DFT results

1. Na2PtCl6 (space group P21/c): r2SCAN meta-GGA clamped-ion dielectric permittivity ε(∞) 3.59
2. monoclinic Hf(CN2)2 (space group No. 15): r2SCAN meta-GGA clamped-ion dielectric permittivity ε(∞) 4.04, wavenumber of the lowest optical phonon at the Γ point 95 cm^-1, top of the phonon spectrum at Γ with the LO–TO correction applied 2292 cm^-1
3. tetragonal Zn2GeO4 (space group No. 121): r2SCAN meta-GGA clamped-ion dielectric permittivity ε(∞) 3.35, wavenumber of the lowest optical phonon at the Γ point 139 cm^-1, top of the phonon spectrum at Γ with the LO–TO correction applied 804 cm^-1, mean infrared-active phonon frequency 264 cm^-1
4. Ba3La8CdSe16 (space group P-4): r2SCAN meta-GGA clamped-ion dielectric permittivity ε(∞) 7.78
5. rhombohedral NaTlMg2F6 (space group No. 146): r2SCAN meta-GGA clamped-ion dielectric permittivity ε(∞) 2.49, lowest optical phonon frequency 65 cm^-1, top of the phonon spectrum at Γ with the LO–TO correction applied 530 cm^-1, frequency of Na vibrating in phase with its periodic images 123 cm^-1
6. Na2ThSb2 (space group P-3m1): r2SCAN meta-GGA clamped-ion dielectric permittivity ε(∞) 10.24, wavenumber of the lowest optical phonon at the Γ point 91 cm^-1, top of the phonon spectrum at Γ with the LO–TO correction applied 184 cm^-1, mean infrared-active phonon frequency 103 cm^-1
7. monoclinic KZnScSe3 (space group No. 11): r2SCAN meta-GGA clamped-ion dielectric permittivity ε(∞) 5.50
8. orthorhombic ScTeCl (space group No. 59): r2SCAN meta-GGA clamped-ion dielectric permittivity ε(∞) 6.88
9. Tl2CdSnTe4 (space group I-42m): r2SCAN meta-GGA clamped-ion dielectric permittivity ε(∞) 11.74
10. Cs3HfTe3I (space group P63): r2SCAN meta-GGA clamped-ion dielectric permittivity ε(∞) 6.03
11. orthorhombic Na3PO4 (space group No. 62): r2SCAN meta-GGA clamped-ion dielectric permittivity ε(∞) 2.30, lowest optical phonon frequency 60 cm^-1, top of the phonon spectrum at Γ with the LO–TO correction applied 1113 cm^-1, inverse effective dielectric constant (1/ε_∞ − 1/ε_0) 0.309
12. NaAlO2 (space group I-42d): r2SCAN meta-GGA clamped-ion dielectric permittivity ε(∞) 2.52, lowest optical phonon frequency 145 cm^-1, top of the phonon spectrum at Γ with the LO–TO correction applied 918 cm^-1, inverse effective dielectric constant (1/ε_∞ − 1/ε_0) 0.242
13. LuPaO4 (space group P4/mmm): r2SCAN meta-GGA clamped-ion dielectric permittivity ε(∞) 5.08, wavenumber of the lowest optical phonon at the Γ point 113 cm^-1, top of the phonon spectrum at Γ with the LO–TO correction applied 638 cm^-1
14. LiAlBr4 (space group Cmcm): r2SCAN meta-GGA clamped-ion dielectric permittivity ε(∞) 3.00, lowest optical phonon frequency 33 cm^-1, top of the phonon spectrum at Γ with the LO–TO correction applied 448 cm^-1, summed width of the hyperbolic frequency windows 224 cm^-1
15. monoclinic MgScAl3SiN6 (space group No. 4): r2SCAN meta-GGA clamped-ion dielectric permittivity ε(∞) 4.60, wavenumber of the lowest optical phonon at the Γ point 137 cm^-1, top of the phonon spectrum at Γ with the LO–TO correction applied 996 cm^-1, mean infrared-active phonon frequency 418 cm^-1
16. Zr11TiO24 (space group P1): r2SCAN meta-GGA clamped-ion dielectric permittivity ε(∞) 5.12, wavenumber of the lowest optical phonon at the Γ point 68 cm^-1, top of the phonon spectrum at Γ with the LO–TO correction applied 801 cm^-1, mean infrared-active phonon frequency 199 cm^-1
17. tetragonal PbAl2Te4 (space group No. 97): r2SCAN meta-GGA clamped-ion dielectric permittivity ε(∞) 10.90
18. rhombohedral CsPb3LaTe5 (space group No. 160): r2SCAN meta-GGA clamped-ion dielectric permittivity ε(∞) 9.58
19. rhombohedral CuScO2: r2SCAN meta-GGA clamped-ion dielectric permittivity ε(∞) 5.50, lowest optical phonon frequency 139 cm^-1, top of the phonon spectrum at Γ with the LO–TO correction applied 738 cm^-1, largest principal refractive index 2.41, max. principal BEC of Sc 4.31 e
20. cubic MgZrCl6 (space group No. 225): r2SCAN meta-GGA clamped-ion dielectric permittivity ε(∞) 2.94, wavenumber of the lowest optical phonon at the Γ point -51 cm^-1, top of the phonon spectrum at Γ with the LO–TO correction applied 384 cm^-1
21. tetragonal Li2MgTiO4 (space group No. 119): r2SCAN meta-GGA clamped-ion dielectric permittivity ε(∞) 4.44, wavenumber of the lowest optical phonon at the Γ point -119 cm^-1, top of the phonon spectrum at Γ with the LO–TO correction applied 779 cm^-1
22. monoclinic K2GeO2S (space group No. 12): r2SCAN meta-GGA clamped-ion dielectric permittivity ε(∞) 2.83, wavenumber of the lowest optical phonon at the Γ point -4 cm^-1, top of the phonon spectrum at Γ with the LO–TO correction applied 808 cm^-1, zero-frequency birefringence 0.44
23. tetragonal MgSnP2 (space group No. 115): r2SCAN meta-GGA clamped-ion dielectric permittivity ε(∞) 8.43, wavenumber of the lowest optical phonon at the Γ point 96 cm^-1, top of the phonon spectrum at Γ with the LO–TO correction applied 395 cm^-1
24. trigonal Na2TiF6 (space group No. 150): r2SCAN meta-GGA clamped-ion dielectric permittivity ε(∞) 2.08
25. monoclinic VO2F (space group No. 9): r2SCAN meta-GGA clamped-ion dielectric permittivity ε(∞) 5.14
26. tetragonal RbAlF4 (space group No. 123): r2SCAN meta-GGA clamped-ion dielectric permittivity ε(∞) 2.01
27. rhombohedral NaLi2GaF6 (space group No. 146): r2SCAN meta-GGA clamped-ion dielectric permittivity ε(∞) 2.01, wavenumber of the lowest optical phonon at the Γ point 109 cm^-1, top of the phonon spectrum at Γ with the LO–TO correction applied 592 cm^-1, mean infrared-active phonon frequency 182 cm^-1
28. M'-YTaO4: HSE06 hybrid DFT clamped-ion dielectric permittivity ε(∞) 4.07, wavenumber of the lowest optical phonon at the Γ point 116 cm^-1, top of the phonon spectrum at Γ with the LO–TO correction applied 843 cm^-1
29. alpha-PbO2-type SnO2 (space group Pbcn): r2SCAN meta-GGA clamped-ion dielectric permittivity ε(∞) 4.18 [experiment: SnO2 (P42/mnm): electronic permittivity 4.05 (average over crystal directions)]